DFT results

PtGe₂ [Pnnm, No. 58]
functional: DFT-r2SCAN
rms vibrational amplitude of platinum along a single axis at T = 298 K: 0.075 Å
rms vibrational amplitude of germanium along a single axis at T = 298 K: 0.081 Å

AlGaAs₂ (100) [P4̄m2] [zincblende (110)] on bismuth telluride (0001) [R3̄m]
functional: r²SCAN+rVV10
separation work: 0.282 J/m²
shortest film–substrate distance: 3.03 Å

NbAlBr₈ [Cmcm, No. 63]
functional: r²SCAN+rVV10
electric field gradient V_zz at Al: 1.84 ×10²¹ V/m²
EFG asymmetry parameter η at the Al site: 0.91
magnitude of the Al quadrupole coupling constant: 6.51 MHz
maximum aluminum nuclear quadrupole resonance (NQR) frequency: 1.75 MHz
electric field gradient V_zz at Nb: -8.60 ×10²¹ V/m²
EFG asymmetry parameter η at the Nb site: 0.49

MgGaInSe2Te2 [C2]
functional: DFT-PBEsol
m_h* (harmonic average over directions): 0.219 m_0
shear modulus (VRH average): 15.61 GPa
Young's modulus E in the Hill approximation: 39.91 GPa
ν_VRH: 0.278
longitudinal sound speed in the polycrystalline material: 3.189 km s⁻¹

strontium disulfide (100) [I4/mcm] on Cd₂GeAs₄ (100) [Pnma]
functional: r²SCAN+rVV10
separation work: 0.86 J/m²
shortest film–substrate distance: 2.77 Å
interface dipole barrier: -0.66 eV

Ga₈InRu₃Y₃ [Pm3̄m, No. 221]
functional: DFT-r2SCAN
imaginary part of the interband dielectric function at 0.5 eV: 43
imaginary part of the interband dielectric function at 0.75 eV: 25
imaginary part of the interband dielectric function at 1 eV: 16
imaginary part of the interband dielectric function at 1.25 eV: 19
imaginary part of the interband dielectric function at 1.5 eV: 24
imaginary part of the interband dielectric function at 2 eV: 22

PbTi3O7 [P21/m], (001) surface, ending in O over O and Ti
functional: DFT-r2SCAN
scalar surface stress ½ Tr f (positive if tensile): 3.5 N/m

Cr₂ScNa₃O₆ [C2/m, No. 12]
functional: r²SCAN+U
magnitude of the Cr quadrupole coupling constant: 1.35 MHz
maximum chromium nuclear quadrupole resonance (NQR) frequency: 0.683 MHz

Sn₄Sc₃Y₂ [P2₁/c, No. 14]
functional: DFT-r2SCAN
electric field gradient V_zz at Y: 2.36 ×10²¹ V/m²
EFG asymmetry parameter η at the Y site: 0.74

CdTl₂GeTe₄ [I4̄2m, No. 121], positive charge carriers (holes)
functional: r²SCAN + SOC
remark: The undoped crystal's own electrons and holes change the coefficient by 10 μV/K or more up to 10¹⁹ per cm³ at 600 K and up to 10¹⁹ at 900 K, and the second set's often at heavier doping and lower temperature too. Those values, of which some even have their sign reversed, hang on the gap, and on giving electrons and holes the same relaxation time. r2SCAN usually makes a gap too narrow. HSE06 gives these bands a gap of 0.59 eV
max. power factor/τ (T = 300 K): 3.9 ×10¹⁰ W/(m K² s)
max. power factor/τ (T = 600 K): 11 ×10¹⁰ W/(m K² s)
max. power factor/τ (T = 900 K): 18 ×10¹⁰ W/(m K² s)

metamunirite (VNaO₃)
functional: DFT-r2SCAN
theoretical E_g^dir: 3.44 eV
measured: VNaO3 (C2/c): band gap 3.1 eV (powder, 295 K, diffuse reflectance)

lanthanum aluminate (101̄4) [R3̄c]/lanthanum tantalate (100) [P2₁/c]
functional: r²SCAN+rVV10 with HSE06 band edges
valence band offset E_v(film) − E_v(substrate): 0.474 eV
conduction band offset E_c(film) − E_c(substrate): 0.719 eV